Computed values

According to TASK, B4N3P [Pm] has a calculated minimum direct band gap of 2.025 eV.
At the GLLB-SC level, K3Ag2AuAs2 [C2/m] ((001) biaxial strain, ε = -1.2%) shows a calculated minimum direct band gap of 2.149 eV.
At the TASK level, CuNCO [P21/m] (biaxially strained by +1.5% in the (001) plane, cell otherwise fixed) shows a calculated minimum direct band gap of 4.163 eV.
According to DFT-PBEsol, MgZnO2 [C2/m] (-3% [010] uniaxial strain, lateral dimensions fixed) has a calculated minimum direct band gap of 2.558 eV. When MgZnO2 (alloy, P63mc) is measured, the band gap is 4.5 eV (film).